{"formula": "Pt₄Y", "sg": "#74", "xc": "r2SCAN", "plasma energy [eV]": 4.27, "rms Fermi velocity ⟨v_F²⟩^(1/2) [×10⁵ m/s]": 4.31, "λ × ρ_0 [×10⁻¹⁶ Ω m²]": 13.2, "minimum unscreened plasma frequency [eV]": 2.79, "plasma frequency along the direction where it is highest [eV]": 5.35, "resistivity–mean free path product along the best axis [×10⁻¹⁶ Ω m²]": 9.00}
{"formula": "P6₃/mmc InGaO₃(0001)/I4/mmm Bi₂O₂Se(112) stack", "xc": "r²SCAN+rVV10", "interface separation energy [J m⁻²]": 0.990, "shortest interatomic distance across the interface [Å]": 1.88, "interface dipole barrier [eV]": 0.778}
{"formula": "Cr₂.₂₅Fe₀.₇₅C", "sg": "#62", "case": "chemically disordered alloy", "xc": "r2SCAN", "alloy mixing energy E_mix [meV per atom]": 25.1, "regular-solution coefficient of the mixing energy [eV per shared site]": 0.179, "net magnetic spin moment μ_spin [μ_B/atom]": 0.33, "calculated density [g/cm^3]": 7.29, "relative excess volume V^E/V_Vegard [%]": 0.2}
{"formula": "Cu2CoSeO6", "sg": "C2/c", "xc": "r²SCAN+U", "Curie–Weiss temperature [K]": -107}
{"formula": "LuCmTe₃", "sg": "#63", "xc": "r²SCAN+rVV10", "cell volume per atom [Å³/atom]": 31.4}
{"formula": "Al7Te10", "sg": "R32", "xc": "r²SCAN+rVV10", "average partial charge on aluminum by Bader partitioning [e]": 1.93, "average partial charge on tellurium by Bader partitioning [e]": -1.32}
{"formula": "ordered Cu₂Zn₀.₅Cd₀.₅GeSe₄", "sg": "#38", "xc": "r2SCAN", "cell volume per atom [Å³/atom]": 22.5}
{"formula": "CaSiB₂O₆", "sg": "#148", "case": "Be incorporated on the B sublattice (BeB)", "xc": "r²SCAN with HSE06 band edges", "remark": "further charges may be stable", "unpaired-electron count n_unp at a net charge of +2": 1, "unpaired-electron count n_unp at a net charge of 0": 1, "unpaired-electron count n_unp at a net charge of -1": 0.00}
{"formula": "tetragonal TiPbO₃", "case": "P incorporated on the Pb sublattice (PPb), 1 out of 8", "xc": "HISS", "computed largest energy gap near the Fermi level [eV]": 2.732, "computed HOMO-LUMO energy gap ΔE_HL [eV]": 0.671, "total magnetic moment per cell [Bohr magnetons]": 1, "largest local spin magnetic moment μ_spin [Bohr magnetons]": 0.325}
{"formula": "CoLaPoO₆", "sg": "#149", "case": "under biaxial strain of +4.5% in the (0001) plane, other dimensions fixed", "xc": "PBEsol", "remark": "doubtful", "direction-averaged optical dielectric constant": 11.19, "directionally averaged long-wavelength refractive index": 3.345}
{"formula": "NbCu₃Te₃Se", "sg": "#160", "xc": "r²SCAN and r²SCAN+rVV10", "electronic dielectric constant": 8.87, "ionic dielectric constant": 0.33, "refractive index": 2.98, "double refraction": 0.104, "below-bandgap Fresnel reflectance": 0.247, "high-frequency polarizability α_∞ [Å³ per formula unit]": 34.4}
{"formula": "BaGa2As2", "sg": "P21/c", "case": "N on As's site, site 4e at 0.29 0.11 0.97", "xc": "r²SCAN+rVV10 with HSE06 band edges", "remark": "further charges may be stable", "spectral width of the emission at T = 300 K (h⁺ capture, initial q = -2) [eV]": 0.33}
{"formula": "RhCu₂F₆", "sg": "#58", "xc": "r²SCAN+U", "worst-axis ρ_0λ [×10⁻¹⁶ Ω m²]": 278, "spin polarisation of the current [%]": -100}
{"formula": "HfUNa₂N₄", "sg": "#10", "xc": "r2SCAN", "energy above the ground-state hull [meV per atom]": 0.0, "crystal binding energy relative to isolated atoms [eV per atom]": 5.45, "calculated density [g/cm^3]": 7.84, "SOC-corrected formation energy [eV per atom]": -1.340}
{"formula": "BaSm2O3", "sg": "P-3m1", "xc": "MACE-MPA-0 (machine-learned potential)", "formation energy per atom [eV per atom]": -2.81}
{"formula": "Ti₃Si₂", "sg": "#186", "xc": "LDA", "bulk modulus B [GPa]": 158}
{"formula": "Si₃P₂S₃", "sg": "#225", "xc": "r2SCAN", "bulk modulus B [GPa]": 25}
{"formula": "InZn₂", "sg": "#63", "xc": "HSE12", "density of states N(E) averaged over approximately E_F ± 0.2 eV [states/eV per atom]": 0.265}
{"formula": "Pt₇AgGe₂", "sg": "#8", "xc": "PBEsol", "lowest optical-branch frequency at the BZ center (negative for an imaginary mode) [1/cm]": 45.21}
{"formula": "Sc₂CaO₄", "sg": "#63", "xc": "r2SCAN", "formation energy per atom [eV per atom]": -3.68}
{"formula": "Na4InIr3S8", "sg": "R-3m", "xc": "r2SCAN", "In-site V_zz [×10²¹ V/m²]": 6.34, "η of the EFG at In": 0.00, "magnitude of e²qQ/h at the In site [MHz]": 118, "highest In NQR frequency [MHz]": 19.7}
{"formula": "WVO₄", "sg": "#65", "xc": "r²SCAN+U", "G [GPa]": 92.1, "Young's modulus [GPa]": 245}
{"formula": "film of Pnma LaYO₃(100) on I4̄2m Cu₂CdGeSe₄(001)", "xc": "r²SCAN+rVV10 with HSE06 band edges", "valence band offset (LaYO₃ relative to Cu₂CdGeSe₄) [eV]": -2.29, "conduction band offset (LaYO₃ relative to Cu₂CdGeSe₄) [eV]": 3.24}
{"formula": "Sr2MnMoO6", "sg": "P1", "experiment": "Sr2MnMoO6 (P21/c): volume = 12.81 Å³/atom (diffraction)", "xc": "r²SCAN+U", "cell volume per atom [Å³/atom]": 12.6}
{"formula": "CaMn₂Cm₂Ti₂O₁₂", "sg": "#1", "xc": "r²SCAN+U", "cell volume per atom [Å³/atom]": 11.4}
{"formula": "(112̄0)-oriented 3R-ScCuO₂ surface", "case": "top layer ScCuO2, then ScCuO2, from the bulk band edges", "xc": "r2SCAN", "surface ionization energy [eV]": 4.19}
{"formula": "NpBiRb₂Te₄", "sg": "#10", "xc": "r²SCAN+rVV10", "energy above the ground-state hull [meV per atom]": 6, "crystal binding energy relative to isolated atoms [eV per atom]": 3.47, "calculated density [g/cm^3]": 6.06, "SOC-corrected formation energy [eV per atom]": -1.012}
{"formula": "Al7P2As3Sb2", "sg": "R3m", "xc": "r2SCAN", "remark": "doubtful", "lattice thermal conductivity κ_L along c at 300 K [W m⁻¹ K⁻¹]": 16.68}
{"formula": "LiSb3O4Cl2", "sg": "Amm2", "case": "(110) surface, 3.7 Å film", "xc": "HSE06", "computed minimum vertical band gap [eV]": 3.997}
{"formula": "LuMnO3", "sg": "Pnma", "case": "at 300 K", "xc": "r²SCAN+U", "lattice thermal conductivity [W m⁻¹ K⁻¹]": 4.4, "isotopically pure lattice thermal conductivity [W m⁻¹ K⁻¹]": 4.4, "κ_ph with boundary scattering for 100 nm grains [W m⁻¹ K⁻¹]": 3.4, "phonon thermal diffusivity D_ph [mm²/s]": 1.5, "isochoric heat capacity per unit volume [MJ/(m³ K)]": 2.96, "heat-capacity-weighted anharmonic linewidth-to-frequency ratio in percent": 2.2}
{"formula": "In₄Mg₆Ba", "sg": "#187", "xc": "r2SCAN", "cell volume per atom [Å³/atom]": 25.8}
{"formula": "I4/mcm Ta₂B(101)/I4/mmm TiAl₃(001) stack", "xc": "r²SCAN+rVV10", "interface separation energy [J m⁻²]": 4.26, "shortest interatomic distance across the interface [Å]": 2.32, "work function difference (Ta₂B minus TiAl₃) [eV]": -0.67}